DFT results

r2SCAN meta-GGA predicts that tetragonal La2Pt4Al3Sn (No. 115) has a partial DOS of La 5d states at E_F per eV and La atom of 0.73, a partial DOS of La 4f states at E_F per eV and La atom of 0.083, a partial DOS of Pt 5d states at E_F per eV and Pt atom of 0.26, a partial DOS of Al 3p states at E_F per eV and Al atom of 0.50, a partial DOS of Sn 5s states at E_F per eV and Sn atom of 0.019 and a partial DOS of Sn 5p states at E_F per eV and Sn atom of 0.29.

r²SCAN+U gives K2Mn3V2O8(CO3) (P63/m) (at 300 K) a lattice thermal conductivity along the a axis of 2.3 W/(m K), a κ_L along b of 2.3 W/(m K) and a κ_ph ∥ c of 2.4 W/(m K).

r2SCAN meta-GGA gives monoclinic RuSbO4 (No. 14) a phonon cutoff frequency of 750 cm^-1, a highest LO phonon frequency at Γ of 750 cm^-1, a phonon band center of 399 cm^-1, a first-moment Debye temperature of 765 K, a maximum phonon gap width Δω_max of 107 cm^-1 and an E_ZPE of 74.2 meV per atom.

optB86b-vdW predicts that monoclinic NaSb (No. 14) has a formation enthalpy of -0.35 eV per atom. Experiment gives NaSb (P21/c) a formation enthalpy of -15.8 kcal/mol (monoclinic, 298 K).

r²SCAN+rVV10 predicts that monoclinic gallium monosulfide (GaS) (No. 12) has a cell volume per atom of 21.8 A^3/atom. Experimentally, GaS (P63/mmc) has a volume of 21.57 Å³/atom (diffraction).

B1WC gives tetragonal Rb2FeF5 (No. 123) a maximum local spin moment of 4.242 μB. In the lab, Rb2FeF5 (Pnma) shows an ordered moment of 3.4 μB (for Fe, extrapolated to low temperature, non-collinear, neutron diffraction).

r²SCAN with HSE06 band edges gives a F substitutional on O (F_O) in monoclinic RbZn(HSeO3)2Cl (No. 13) (at (x, y, z) = (0.03, 0.22, 0.93), Wyckoff 4g) an unpaired electron number in the q = +1 state of 0.00, an unpaired electron number in the q = 0 state of 1 and an unpaired electron number in the q = -1 state of 0.00.

PET-OMat-S (machine-learned potential) gives the (001) surface of MnIr4 (I4/m) (3.8 Å film) (remark: not the ground state) a specific surface energy of 2.70 J m-2.

HSE06 hybrid DFT gives monoclinic Pb2As3O6Br (No. 11) an ε_∞ of 4.01, a refractive index n of 2.00, a linear birefringence of 0.107, a R (below E_g) of 0.111 and an α_e of 27.6 Å³ per formula unit.

r²SCAN+rVV10 predicts that orthorhombic LaRu2B2 (No. 70) has a formation enthalpy of -0.58 eV per atom.

r²SCAN+rVV10 gives monoclinic NaPb2LaCl8 (No. 10) an electron density-of-states effective mass of 2.7 mₑ, a CB effective density of states at 300 K of 1.1e+20 cm^-3, a spacing of the two lowest CBs of 0.07 eV, a hole effective mass m_p* of 1.9 mₑ, a m*_DOS,h of 2.4 mₑ and a N_V (300 K) of 9.3e+19 cm^-3.

r2SCAN meta-GGA predicts that monoclinic La6Co3Cu (No. 11) has a cell volume per atom of 27.2 A^3/atom.

r²SCAN+U predicts that Ni5(Se2O5)2(HSeO3)2Cl4 (C2/c) has an occupation n_3d per Ni atom of 8.2, a normalized first moment of the occupied Ni 3d projected density of states about the VBM of -2.78 eV, an occupation n_1s per H atom of 0.3, a normalized first moment of the occupied H 1s projected density of states about the VBM of -7.08 eV, an occupation n_4p per Se atom of 2.1 and a normalized first moment of the occupied Se 4p projected density of states about the VBM of -5.37 eV.

r2SCAN meta-GGA predicts that tetragonal Sr2ScPt7P3 (No. 119) has a bulk modulus B of 153 GPa.

r²SCAN+SOC gives free carriers (electrons) in monoclinic ordered BeGeAs0.5P1.5 (No. 5) (remark: The undoped crystal's own electrons and holes change the coefficient by 10 μV/K or more up to 10¹⁸ per cm³ at 900 K, and the second set's often at heavier doping and lower temperature too. Those values hang on the gap, and on giving electrons and holes the same relaxation time. r2SCAN usually makes a gap too narrow. HSE06 gives these bands a gap of 1.44 eV) a maximum PF/τ at 300 K of 6.1 ×10¹⁰ W/(m K² s), a maximum PF/τ at 600 K of 25 ×10¹⁰ W/(m K² s) and a maximum PF/τ at 900 K of 55 ×10¹⁰ W/(m K² s).

r²SCAN with HSE06 band edges gives C on O's site in delafossite CuScO2 (R-3m) a transition level ε(-/2-) measured from the VBM of 2.29 eV and a transition level ε(-/2-) measured down from the CBM of 1.31 eV.

r2SCAN meta-GGA gives monoclinic MgSiAsP (No. 9) (at T = 300 K) a median mean free path of heat-carrying phonons of 210 nm, a median velocity of the phonons responsible for heat conduction of 3.4 km/s and a median τ of heat-carrying phonons of 51 ps.

DFT (PBEsol) predicts that Hf3Co2Pt2Si5 (Pmm2) has a cell volume per atom of 16.3 A^3/atom.

r2SCAN meta-GGA gives monoclinic NiGeTe (No. 14) a DOS(E_F) of 0.23 per eV per atom.

r²SCAN+rVV10 gives monoclinic SrYAuSe3 (No. 11) (remark: has imaginary modes; without LO-TO splitting) a top zone-centre optical mode of 206 cm^-1.

DFT (PBEsol) predicts that tetragonal CoPtNi2Si2 (No. 99) has a cell volume per atom of 11.8 A^3/atom.

r2SCAN meta-GGA gives cubic Fr2TlGdF6 (No. 225) an energy above the convex hull of 4 meV per atom, a mass density of 6.56 g/cm3 and a heat of formation with spin-orbit effects included of -3.250 eV per atom.

r2SCAN meta-GGA predicts that ScZrRuGa (P4mm) has a bulk modulus B of 128 GPa.

r2SCAN meta-GGA predicts that cubic Gd3Ni6Al2 (No. 229) has a volume-specific absorption cross-section σ_abs/V of a small sphere in H₂O (400–700 nm) of 18 μm²/μm³ and a volume-specific absorption cross-section σ_abs/V of a small sphere in H₂O (700–1350 nm) of 4.3 μm²/μm³.

SevenNet-l3i5 (machine-learned potential) predicts that the neutral F interstitial (F_i) in monoclinic Ga6P3As2Sb (No. 6) (relative to the pure elements, supercell of 24 atoms) has a ΔE_f of -1.88 eV.

r²SCAN+U gives rhombohedral SrNi(SO4)2 (No. 148) (at T = 600 K) a 100 × F_cubic/F_harmonic at classical thermal displacements of 18, a percent 4-phonon contribution to τ⁻¹ of heat-carrying phonons of 24 and an off-diagonal contribution to lattice thermal conductivity in percent of 32.

r2SCAN meta-GGA gives Sr6CaMg2 (C2/m) an atomization energy per atom of 1.79 eV per atom and a mass density of 2.44 g/cm3.

HSE06 hybrid DFT gives a B substitutional on Al (B_Al) in glassy O0.6364Zr0.1818Al0.1818 (remark: this method failed its lab check; a learned potential made the glass; the carrier often lies away from the defect) a CTL standard deviation across sites, (+1/0), relative to E_VBM of 0.33 eV and a CTL standard deviation across sites, (0/-1), relative to E_VBM of 0.18 eV.

r2SCAN meta-GGA gives monoclinic Li2Cu2TeO6 (No. 12) an average Li vibrational frequency ω_av of 309 cm^-1, an average Cu vibrational frequency ω_av of 206 cm^-1, an average Te vibrational frequency ω_av of 248 cm^-1 and an average O vibrational frequency ω_av of 448 cm^-1.

r²SCAN+U+rVV10 predicts that trigonal Rb3TlMn2Br9 (No. 164) has a maximum integrated spin magnetization within an atomic sphere of 4.44 μB.

DD-RSH-CAM gives N on Se's site in Cu2GaAlSe4 (I-42m) (remark: further charges may be stable) a transition level ε(0/-) measured from the VBM of 0.93 eV and a transition level ε(0/-) measured down from the CBM of 0.97 eV.

HSE06+SOC gives valence-band holes in monoclinic CuAu2InO6 (No. 15) a maximum PF/τ at 300 K of 13 ×10¹⁰ W/(m K² s), a maximum PF/τ at 600 K of 20 ×10¹⁰ W/(m K² s) and a maximum PF/τ at 900 K of 23 ×10¹⁰ W/(m K² s).